First-principles data

* beta-HfB2O5: DFT-r2SCAN atomic volume 8 Å3/atom
* MnPdTe6 (space group R-3, rhombohedral): r²SCAN+rVV10 formation energy per atom -0.2 eV per atom
* 1L HfSe2/HfTe2 interface: r²SCAN+rVV10 energy per unit area to separate the interface into unrelaxed slabs 0.242 J/m2, interfacial spacing 3.544 Å, contact work function 4.829 eV, vacuum-level shift ΔE_vac upon sheet adsorption 0.190 eV
* RbEuPO4 (space group Pnma, orthorhombic): DFT-r2SCAN (remark: has imaginary modes) most imaginary phonon frequency -55 cm^-1, maximum phonon frequency 1079 cm^-1, highest Γ-point LO phonon wavenumber 1079 cm^-1
* Zn3Se2S (space group Cc, monoclinic): derived from HSE06 and from an estimate of the branch point (r²SCAN) shifted branch-point energy relative to the conduction band minimum -1.051 eV
* Sr8RhSi2O14 (space group C2, monoclinic): DFT-r2SCAN modulus of elasticity in shear 42.0 GPa, Young's modulus E 110 GPa, Poisson ratio (ν) 0.31, ρ 4.95 g/cm³, B 95.2 GPa, universal anisotropy index A^U 0.46
* PbCd2SeTe2 (space group P3m1, trigonal), under 0.5 GPa pressure: DFT-HSE06 unit cell dimension a 4.564 Å, unit cell dimension c 24.05 Å, ρ 5.866 g/cm³, mean nearest-neighbour distance 2.815 Å, smallest first-neighbour distance of tellurium 2.797 Å, maximum first-shell bond length around tellurium 3.255 Å
* Ag2HgSnS2Se2 (space group Fmm2), -1.2% biaxial strain in the (001) plane: DFT-HSE06 calculated energy gap 0.7 eV
* HgMnAl4Se8 (space group P-4, tetragonal): r²SCAN+rVV10 magnetic moment 0.0 μ_B/atom
* CsLiHgCl4 (space group P2_1/m, monoclinic): r²SCAN+rVV10 zz component of the Cs electric-field-gradient tensor in its principal axis system -3.00 ×10²¹ V/m², asymmetry parameter of the electric field gradient at Cs 0.07, absolute value of the nuclear quadrupole coupling constant of cesium 0.249 MHz, Cs NQR frequency ν_NQR (highest line) 0.053 MHz, asymmetry parameter of the electric field gradient at Li 0.31
* ZrRuGa (space group Imma, orthorhombic): PET-OMat-S (machine-learned potential) (remark: without LO-TO splitting) highest Γ-point phonon frequency 318 cm^-1
* GdNi2O4 (space group C2/c, monoclinic): r²SCAN+U shifted to the HSE06 gap refractive index at 6° from [001] at a wavelength of 589 nm 2.19, principal refractive index at 589 nm (axis close to the bc-plane normal) 2.70, RI at 589 nm (along b) 2.86
* Fe7Al (space group Fm-3m): DFT-r2SCAN density of states within about 0.2 eV of the Fermi energy 0.608 states/eV per atom, DOS spin polarization near EF -62.86 %, largest on-site spin moment 2.940 μB
* scandium aluminate perovskite (space group Pnma, orthorhombic): DFT-r2SCAN average total dielectric constant (electronic + ionic) 17.7, average polar phonon energy 86 meV, average phonon energy ⟨ħω⟩ 55 meV
* rhombohedral bismuth (space group R-3m, rhombohedral): r²SCAN+rVV10 atomic volume 36 Å3/atom; vs expt.: volume = 35.39 Å³/atom (diffraction)
* MnAu3Al2 (space group Cmmm, orthorhombic): DFT-r2SCAN formation energy per atom -0.3 eV per atom
* BaSrS6 (space group Pc, monoclinic), 2/2 superlattice: DFT-HSE06 ρ 3.195 g/cm³, mean nearest-neighbour distance 2.313 Å, unit cell dimension a 5.386 Å, length of lattice vector b 14.25 Å, unit cell dimension c 7.437 Å, lattice angle β of the conventional cell 130.5 °
* Sc2SeS2 (space group Immm, orthorhombic), F-for-Se substitution, Δμ at the growth limit of lowest defect ΔHf: r²SCAN with HSE06 band edges energy of formation for net charge +1 with the electron chemical potential at the VBM -0.38 eV, energy of formation for net charge 0 with the electron chemical potential at the VBM 1.72 eV
* FeInF5 (space group Immm): r²SCAN+U F 2p orbital occupancy per atom 5.6, VBM-referenced center of mass of the occupied F 2p partial DOS -4.25 eV
* CaAu2Ge2 (101) (space group I4/mmm, tetragonal), terminated by Ca over Au and, on the other side, terminated by Au over Ge: DFT-r2SCAN average surface energy of the two slab faces 0.77 J/m2, average isotropic surface stress (positive = tensile) 1.0 N/m
* HfNbZr2Ti4As4 (space group Amm2, orthorhombic): rMS-RPBEl (remark: doubtful: it includes the strain energy of another functional's geometry) formation energy per atom -0.9 eV per atom
* EuYAl6(BO3)8 (space group C2, monoclinic): DFT-r2SCAN effective mass of holes in the b direction 18 m0, hole mass 2° off the bc-plane normal 26 m0
* K2NaYCl6 (space group R-3), -1.5% biaxial strain in the (0001) plane: DFT-r2SCAN calculated energy gap 6.0 eV
* Co4PtGa5 (space group P4/mmm, tetragonal): DFT-r2SCAN N_3d(EF) of Co in states/(eV·Co atom) 0.47, N_5d(EF) of Pt in states/(eV·Pt atom) 0.38, N_4s(EF) of Ga in states/(eV·Ga atom) 0.020, N_4p(EF) of Ga in states/(eV·Ga atom) 0.14
* InAlAs2(110) contacted by LaSi2: r²SCAN with HSE06 band edges (remark: this method failed a lab check: a barrier's change between two contacts on one III–V crystal; this method failed a lab check: a barrier's change between two nitrides or other such compounds on Si or Ge) n-SBH 0.33 eV, p-SBH 1.03 eV
* NaGdI4 (space group P2/m, monoclinic): an estimate of Ce³⁺'s light (PBEsol ΔSCF and a learned potential's force constants, scaled to measurement) estimated Eem (Ce³⁺, 5d→4f) 2.87 eV
* MgGaRhO4 (space group P4_122, tetragonal): DFT-r2SCAN hole effective mass in the ab plane 2.2 m0, mh* (∥ c) 3.0 m0
* RaHBr (space group P4/nmm, tetragonal): DFT-HSE06 calculated energy gap 4.3 eV
* K2BaCd2Te4 (space group C2/m, monoclinic): r²SCAN+rVV10 energy separation between the two highest valence bands 0.20 eV
* Sr2PdZn5 (space group P2_1/m, monoclinic), Ga-for-Zn substitution (3-fold site), 1 out of 20: DFT-HSE06 energy of substitution -0.3 eV
* ZrGa2Al3 (space group C2/c): DFT-r2SCAN ε2^inter(0.5 eV) 83, ε2^inter(0.75 eV) 68, ε2^inter(1 eV) 58, ε2^inter(1.25 eV) 41, ε2^inter(1.5 eV) 39, ε2^inter(2 eV) 33
* Ba3ZnPtO6 (space group R-3c, rhombohedral), O-site vacancy: DFT-HSE06 (remark: further charges may be stable) transition level ε(2+/+) measured from the VBM 0.45 eV, transition level ε(2+/+) measured down from the CBM 3.86 eV, transition level ε(+/0) measured from the VBM 1.28 eV, transition level ε(+/0) measured down from the CBM 3.03 eV